Simulation summary

crystal, space group, system, method, remark, result, experiment
Cs₂TlSbI₆, C2/m, -, DFT (r2SCAN), -, density 4.54 g/cm³; E_hull (compound itself excluded from the hull) 18 meV atom⁻¹; E_coh 2.39 eV per atom, -
Li2AgPb, F-43m, -, "PBEsol with the coupling to phonons, with spin-orbit coupling", -, electronic heat capacity coefficient γ_el (SOC included) 3.80 mJ/(mol K²), -
YCl, R-3m, "nanosheet, 2-layer stack", DFT-LDA, -, cleavage energy E_cl 0.19 J/m2, -
Ti₃W₅Cu₆, P4/mmm, -, DFT (PBE), -, density 11.71 g/cm³; E_hull (compound itself excluded from the hull) 47 meV atom⁻¹; E_coh 5.67 eV per atom; electronic density of states at the Fermi level N(E_F) 0.67 per eV per atom, -
Sb2SeTe2, R3m, "sheet, 2 layers", r2SCAN+D3(BJ), -, cleavage energy E_cl 0.38 J/m2, -
gamma-MnO₂, C2/m, -, r2SCAN+U, -, density 4.97 g/cm³; E_hull (compound itself excluded from the hull) -68 meV atom⁻¹, "MnO2 (rutile, P42/mnm): density = 5.026 g/cm³"
SbPSe₃, P2₁/m, -, DFT (r2SCAN), -, net magnetic moment μ 0.00 μB/atom, -
CsLiRe₂O₈, P-3, -, r2SCAN+rVV10, -, net magnetic moment μ 0.00 μB/atom, -
Ti₅N₃S₂, R-3m, -, DFT (r2SCAN), -, density 4.98 g/cm³; E_hull (compound itself excluded from the hull) 67 meV atom⁻¹; E_coh 6.13 eV per atom; electronic density of states at the Fermi level N(E_F) 0.31 per eV per atom, -
TiMnIrSi, F-43m, -, DFT (r2SCAN), -, formation energy -0.74 eV per atom, -
MoO₃·H₂O, P2₁/c, -, r2SCAN+rVV10, -, wavenumber of the softest optical phonon 45 cm^-1; highest zone-centre vibrational frequency including the LO shift 3596 cm^-1, -
HfMoRe, Imma, -, PBEsol with the coupling to phonons, -, electronic specific heat coefficient γ 8.84 mJ/(mol K²), -
CsCoO₂, F-43m, -, r2SCAN+U, -, density 4.90 g/cm³; E_hull (compound itself excluded from the hull) 74 meV atom⁻¹, -
Li₂MnOsO₆, R3, -, DFT (r2SCAN), the magnetic order is undecided, maximum local moment m_max 2.48 Bohr magnetons; volume magnetization μ_0M 0.00 T; magnitude of the spin polarization at the Fermi level 0.0 %; energy change from FM to the most stable non-FM ordering -3.2 meV per magnetic atom, -
Cs₂Po, Pnma, -, optB86b-vdW, -, net magnetic moment μ 0.00 μB/atom, -
B2 PdBe, Pm-3m, -, r2SCAN+rVV10, -, computed E_gap 0.00 eV, -
NaC, I4₁/acd, -, DFT (PBE), -, cell volume per atom 18.1 A^3/atom, volume = 18.01 Å³/atom (diffraction)
RbCd₂Bi₂, I4/mmm, -, PBEsol with the coupling to phonons, -, electronic specific heat coefficient γ 8.66 mJ/(mol K²), -
Mo2S3Se, C2/m, "sheet, 2 layers", PBE+D3(BJ), -, cleavage energy E_cl 0.54 J/m2, -
Cr2VWO8, C2/m, -, "r2SCAN+U fit to orders, Monte Carlo", -, T_C from J_ij fitted to energies of spin configurations 90 K, -
spinel LiV₂O₄, -, -, r2SCAN+rVV10, -, density 4.19 g/cm³; E_hull (compound itself excluded from the hull) 17 meV atom⁻¹; E_coh 5.92 eV per atom; electronic density of states at the Fermi level N(E_F) 0.14 per eV per atom, -
CaCu5-type SrCu₅, -, -, DFT-LDA, -, lowest zone-centre optic mode frequency (negative when imaginary) 84.57 cm^-1, -
ZnIn2S4, P21/m, -, G₀W₀@r2SCAN (with r2SCAN's spin-orbit coupling added), -, minimum vertical band gap from one-shot GW with spin-orbit coupling 2.81 eV; lowest direct bandgap relative to the fundamental bandgap (one-shot GW with spin-orbit interaction) 0.00 eV, -
ScInN2, P-4m2, -, DFT (PBEsol), -, formation energy -0.88 eV per atom, -